Computed values

Bi2OS2 in P4/nmm by r2SCAN+D4 -> computed band gap 1.10 eV; vs experiment: band gap = 0.99 eV (tetragonal layered, CeOBiS2 type, powder, diffuse reflectance)
TiNbCu3Al in Amm2 by DFT (PBEsol) -> longitudinal speed of sound in a polycrystal 5.384 km/s, transverse speed of sound in a polycrystal 2.327 km/s, elastic Debye temperature 325.8 K
La2ZnO4 in C2/m by r2SCAN meta-GGA -> nearest neighbours (Zn–O) 1.83 Å, nearest neighbours (La–O) 2.36 Å
BPSe₄ in I4̄, #82 by r2SCAN meta-GGA (remark: signs depend on the cell's orientation) -> piezoelectric stress coefficient (e14) -0.08 C/m², piezoelectric stress coefficient (e15) 0.07 C/m², piezoelectric stress coefficient (e31) -0.01 C/m², piezoelectric stress coefficient (e36) 0.02 C/m²
CuMg(SO₄)₂ in P2₁/c, #14 by r2SCAN meta-GGA -> elastic constant (C11) 111 GPa, elastic constant (C12) 64.6 GPa, elastic constant (C13) 33.3 GPa, elastic constant (C22) 168 GPa, elastic constant (C23) 49.0 GPa, elastic constant (C33) 103 GPa
RbH2I3O9 in P1 by r2SCAN meta-GGA -> energy above hull 0.0 meV/atom, cohesive energy 2.98 eV/atom, density 4.48 g/cm³, formation energy with spin-orbit coupling -0.649 eV/atom
VRu₂Zn in P4/mmm, #123, under an applied pressure of 16 GPa by M06-SX -> density of states within about 0.2 eV of the Fermi level 0.277 states/eV per atom, mean Fermi velocity 7.067 10⁵ m/s
BaY₂Zn₆ in P6/mmm, #191 by r2SCAN meta-GGA -> field gradient Vzz (Zn) 7.16 ×10²¹ V/m², field gradient's asymmetry (Zn) 0.38, quadrupole coupling size (Zn) 21.1 MHz, highest NQR line (Zn) 6.17 MHz
ordered PdIn₀.₅Al₀.₅ in P4/mmm, #123 by TPSS -> density of states within about 0.2 eV of the Fermi level 0.326 states/eV per atom, mean Fermi velocity 8.738 10⁵ m/s
AuCu3-type HoGa₃ by r2SCAN meta-GGA -> field gradient Vzz (Ho) 0.00 ×10²¹ V/m², field gradient Vzz (Ga) 7.43 ×10²¹ V/m², field gradient's asymmetry (Ga) 0.00, quadrupole coupling size (Ga) 30.7 MHz, highest NQR line (Ga) 15.4 MHz
Y₂AgZn₄Al₃ in P4̄m2, #115, neutral Zn vacancy (site 3 of 3), 30-site supercell by DFT-LDA -> density of states within about 0.4 eV of the Fermi level 0.473 states/eV per atom
SrAcAl in P6₃/mmc, #194 by r2SCAN meta-GGA -> net moment 0.00 μB/atom
RbKCuP in P21/m by HSE06 hybrid DFT -> computed smallest direct gap 1.952 eV
Ba₂In₂O₅ (barium indium oxide) in C2/c, #15, (001) slab, half a plane of BaO₂ termination above In, from the bulk band edges by r2SCAN meta-GGA -> surface electron affinity 3.90 eV
ZnMn₃O₇ in R3̄, #148 by r2SCAN+U -> elastic constant (C11) 335 GPa, elastic constant (C12) 85.7 GPa, elastic constant (C13) 56.5 GPa, elastic constant (C33) 114 GPa, elastic constant (C44) 16.7 GPa, elastic constant (C14) -2.3 GPa
Zr3Rh2In2 in I4/mmm by DFT (PBEsol) -> density 8.66 g/cm³, energy above competing phases 159 meV/atom, states at Fermi level 0.92 per eV per atom
Y₂GeMoO₈ in I4̄, #82 by r2SCAN meta-GGA (remark: signs depend on the cell's orientation) -> Pockels coefficient (r41) -3.03 pm/V, Pockels coefficient (r63) -1.81 pm/V, Pockels coefficient (r51) -1.03 pm/V, Pockels coefficient (r13) -0.80 pm/V
Y3RuO7 in C2221 by r2SCAN and HSE06 -> largest longitudinal e 0.08 C/m², largest longitudinal d 0.4 pC/N, largest shear d 2.0 pC/N, size of hydrostatic d 0.0 pC/N, largest longitudinal g 1.9 mV m/N, largest thickness coupling k2 0.0 %
C19H15BiO4S in P-1 by r2SCAN+rVV10 -> energy above hull 280 meV/atom, cohesive energy 5.08 eV/atom, density 2.16 g/cm³, formation energy with spin-orbit coupling -0.108 eV/atom
P213 CoSi(100) on Ia-3 Lu2O3(100) by r2SCAN+rVV10 -> shortest distance across 1.68 Å, interface dipole 2.29 eV
Mn2AlB2 MAB phase in Cmmm, +2% uniaxial strain along [100], other dimensions held by DFT-LDA -> net moment 0.13 μB/atom
Li5La5Si4N12 in P-4b2, N vacancy, site 8i at 0.03 0.33 0.81, in the growth that favours it most by r2SCAN with HSE06 band edges -> formation energy with Fermi level at valence band top (charge +3) -3.58 eV, formation energy with Fermi level at valence band top (charge +2) -2.61 eV, formation energy with Fermi level at valence band top (charge +1) -1.27 eV, formation energy with Fermi level at valence band top (charge 0) 1.75 eV, formation energy with Fermi level at valence band top (charge -1) 5.29 eV
Y3Ga5O12 in Ia-3d, (110) surface by r2SCAN meta-GGA -> surface energy 1.98 J/m2
AgMg₂InS₄ in Pmn2₁, #31, (110) slab by r2SCAN+rVV10 -> surface energy 0.58 J/m2